Simulation summary

Formula; Space group; Case; Functional; Remark; Result; experiment
rhombohedral ZnPdSr2; R3m; -; r²SCAN+SOC; doubtful: it includes the strain energy of another functional's geometry; formation enthalpy -0.48 eV atom⁻¹; -
monoclinic Yb3CeS6 (100); P2_1/m; terminated by S over Yb; r²SCAN+rVV10; -; surface energy 0.99 J/m2; -
monoclinic GaAlRe2Si2; P2_1/m; -; HSEsol; doubtful: it includes the strain energy of another functional's geometry; configurational energy (P4mm ordering taken as zero) 3.757 meV/atom; -
ussingite (Na2AlSi3O9H); -; -; r2SCAN; -; "vib. free energy (50 K) 101 meV/atom; vib. free energy (100 K) 100 meV/atom; vib. free energy (200 K) 93 meV/atom; vib. free energy (298 K) 79 meV/atom; vib. free energy (600 K) 8 meV/atom; vib. free energy (1000 K) -136 meV/atom"; -
monoclinic Pu2ScTl3Te6; C2/m; -; r²SCAN+rVV10; -; net magnetization 0.00 μ_B/atom; -
non-crystalline Se-Te-Ga (22 at.% Te and 14 at.% Ga, balance Se); -; -; r²SCAN+rVV10; "a learned potential made the glass; this method failed its lab check; its conductivities tend to be low"; "thermal conductivity (Allen-Feldman, 100 K) 0.136 W/(m·K); thermal conductivity (Allen-Feldman, 150 K) 0.143 W/(m·K); thermal conductivity (Allen-Feldman, 200 K) 0.145 W/(m·K); thermal conductivity (Allen-Feldman, 250 K) 0.147 W/(m·K); thermal conductivity (Allen-Feldman, 400 K) 0.148 W/(m·K); thermal conductivity (Allen-Feldman, 500 K) 0.149 W/(m·K)"; -
hexagonal Ir2Mg5; P6_3/mmc; -; r2SCAN; -; Fermi-level DOS projected onto Ir 5d orbitals (per eV per Ir atom) 0.42; -
monoclinic AlGa2P3; Cm; -; PBE0@PBE; -; calculated lowest direct band-gap energy E_dir 2.943 eV; -
tetragonal Au2SrO4; I4_1/a; N-on-O substitution; r²SCAN with HSE06 band edges; -; "E(+/0) - E_VBM 0.49 eV; E_CBM - E(+/0) 2.76 eV; E(0/−) - E_VBM 2.56 eV; E_CBM - E(0/−) 0.70 eV"; -
monoclinic Np2CsCl6; C2/m; -; r²SCAN+rVV10; -; "me* (DOS) 11 mₑ; CB effective density of states at room temperature 8.8e+20 cm⁻³; energy separation to the next conduction band of the same spin 0.19 eV; energy separation to the opposite-spin conduction band minimum 0.86 eV; mh* 5.6 mₑ; mh* (DOS) 3.5 mₑ"; -
MnSnO3; C2/c; -; HSE06; -; "calculated smallest valence-to-conduction band separation at the same k-point 2.57 eV; bandgap calculated with spin–orbit coupling (SOC) 2.40 eV"; -
rhombohedral InScN2; R3m; -; LAK; -; electron effective mass m* 0.25 mₑ; -
orthorhombic Al4Ni2ScY; Amm2; -; MACE-MPA-0 (machine-learned potential); -; lowest optical phonon frequency at Γ (imaginary shown as negative) 125.7 cm⁻¹; -
hexagonal Co(0001) covered by rock-salt MgO(100); -; -; r²SCAN+rVV10; "an idealized interface; this method failed its lab check"; "frozen-ion inverse interfacial capacitance -1.3 m²/F; EOT increase with ions held fixed -0.4 Å"; -
tetragonal RuCr3; P4/mmm; -; r2SCAN; -; avg. Im ε_inter for λ from 800 to 2500 nm 32; -
rhombohedral Y3O3Se; R-3; -; r2SCAN; -; interstitial electron count per f.u. 0.27; -
rhombohedral CaInB2O6; R-3; -; r2SCAN; -; DOS(EF) 0.27 per eV per atom; -
cubic AlZnIrTi; F-43m; -; HSE06 + SOC; -; "intrinsic S at T = 600 K (DOS scattering model) 268 μV/K; intrinsic S at T = 900 K (DOS scattering model) 127 μV/K"; -
rhombohedral Au3RbSi (11-20); R3m; 6.8 Å film; HSE06; -; surface electron affinity 3.08 eV; -
LaPt2B; P6222; -; r2SCAN; -; "resistivity at room temperature with current parallel to a 60 μΩ cm; electrical resistivity along the c axis at room temperature 36 μΩ cm"; -
hexagonal Bi2Sr3Ba3N2; P6_3/mmc; -; r²SCAN and r²SCAN+rVV10; -; "ion-clamped dielectric constant 9.38; lattice contribution to the static dielectric constant 19.8; real part of the refractive index 3.06; linear birefringence 0.035; normal-incidence reflectance below the band gap 0.258; electronic polarizability αe 54.0 Å³ per formula unit"; -
α-ThC2; C2/c; -; PBE; -; formation enthalpy -0.25 eV atom⁻¹; formation enthalpy = -117 kJ/mol (α, monoclinic)
tetragonal Si2C; I-4m2; -; vdW-DF-cx; -; V/N 13.3 Å³ per atom; -
orthorhombic Na2SeO4; Cmcm; on the lattice of Na2SO4; PBEsol; -; "lowest optical phonon frequency at Γ (imaginary shown as negative) -81.44 cm⁻¹; direction-averaged optical dielectric constant 2.655; n_avg (long-wavelength limit, mean over directions) 1.629"; unstrained Na2SeO4 (Fddd): refractive index = 1.534 (powder, at 589 nm, greatest principal value, grain immersion)
C12H15N3O7S; P21; -; r²SCAN+rVV10; -; "2p orbital population per N atom (occupied states) 3.8; centre of gravity of the occupied N 2p states with respect to the top of the valence band -6.13 eV; 3p orbital population per S atom (occupied states) 1.4; centre of gravity of the occupied S 3p states with respect to the top of the valence band -7.54 eV"; -
monoclinic ThICl; P2_1/m; -; r²SCAN+rVV10; -; asymmetry parameter η of the Cl EFG tensor 0.25; -
Mo9Si; C2/m; -; r2SCAN; -; formation enthalpy -0.04 eV atom⁻¹; -
Cd2HgZn3Se6; P3m1; -; HSE06; -; "mass density 5.814 g cm⁻³; avg. NN distance rNN 2.528 Å; lattice parameter along the a axis 4.182 Å; lattice parameter c 20.65 Å; mean Se-site bond distance (CN = 4) 2.571 Å"; -
monoclinic ZnZr2Sb; P2_1/m; -; r2SCAN; -; DOS at EF with SOC 0.49 per eV per atom; -
triclinic NiCuP2O7; P-1; -; r²SCAN+U; -; calculated smallest valence-to-conduction band separation at the same k-point 2.35 eV; -
monoclinic RuZrCa2O6; P2_1/c; -; r2SCAN; -; "4d orbital population per Zr atom (occupied states) 1.9; barycentre of the filled part of the Zr 4d band referenced to the Fermi energy -5.00 eV; 4d orbital population per Ru atom (occupied states) 5.8; barycentre of the filled part of the Ru 4d band referenced to the Fermi energy -4.08 eV; 2p orbital population per O atom (occupied states) 5.1; barycentre of the filled part of the O 2p band referenced to the Fermi energy -4.15 eV"; -
Na2Cu(SO4)2·2H2O; P21/c; -; r2SCAN; -; "effective DOS Nv (T = 300 K) 5.4e+20 cm⁻³; E(VB) − E(VB−1) in the spin channel of the valence-band maximum 0.00 eV; magnitude of the VBM offset between spin channels 0.24 eV"; -